DFT results

| Formula | Symmetry | Case | Functional | Remark | Result | experimental value |
|---|---|---|---|---|---|---|
| hcp Sc | - | - | DFT (PBEsol) | - | Debye temperature from elastic wave velocities 380.0 K | Debye temperature 360 K (calorimetric, low-temperature limit) |
| NbPb2S2 | R3m | - | r2SCAN+rVV10, for the best-conducting or the mean polarisation | - | lowest plasmon energy (best-conducting or mean polarization) 17.19 eV | - |
| fluorite-type CoSi2 | Fm-3m | - | vdW-DF-cx | - | lowest zone-centre optic mode frequency (negative when imaginary) 343.0 1/cm | - |
| KMnH3 | Pm-3m | - | DFT (r2SCAN) | - | magnetic moment 0.0 μB per atom | - |
| alpha-NaO2V | - | - | DFT (PBE) | - | mean atomic volume 10 Å^3/atom | - |
| LiBa2(BO3)F2 | Pmc21 | - | DFT (r2SCAN) | - | ion-clamped dielectric constant (r²SCAN) 2.95 | - |
| BiGeSbTe4 | R3m | - | DFT (LDA) | without LO-TO splitting | highest phonon wavenumber at q = 0 (without LO–TO splitting) 168 1/cm | - |
| ordered In0.5Al0.5P | P3m1 | - | PBE0@PBE | - | theoretical E_g 2.8 eV | In0.5Al0.5P (zincblende random alloy, F-43m): smallest direct gap 2.6 eV (film, low-temperature optical absorption) |
| Ca2B2O5 | P21/c | - | DFT (r2SCAN) | - | D_calc 2.83 g/cc; decomposition energy ΔE_d (compound minus competing phases) 5 meV atom⁻¹; atomization energy per atom 6.48 eV/atom | density 2.85 g/cm³ |
| Ba2LaN2Cl | Pc | - | r2SCAN+rVV10 | - | lowest Γ-point optical vibrational wavenumber 48 1/cm; maximum zone-center phonon frequency with LO-TO splitting 478 1/cm; average frequency ω_avg of the polar lattice vibrations 90 1/cm | - |
| BaIr2Si2 | I4/mmm | - | DFT (r2SCAN) | - | r2SCAN resistivity of a square wire of width 8 nm at 300 K 25.9 μΩ-cm | - |
| ordered Mg0.5Cd0.25Zn0.25Se | Pm | uniaxially strained by +2% along [100], zero transverse strain | PET-MAD-S 1.6 (machine-learned potential) | - | lowest zone-centre optic mode frequency (negative when imaginary) 48.00 1/cm | - |
| ordered Sc0.25Ga0.25Al0.5N | P4mm | - | B3LYP | - | theoretical direct band gap 2.359 eV | - |
| TiVBN | Cmcm | - | DFT (r2SCAN) | - | formation energy from the elements -1.4 eV/atom | - |
| Fe2Gd2O7Sr | Cmc21 | - | r2SCAN+U | - | formation energy from the elements -2.9 eV/atom | - |
| ordered K1.5Li1.5P | R-3m | - | r2SCAN+rVV10 | - | formation energy from the elements -0.6 eV/atom | - |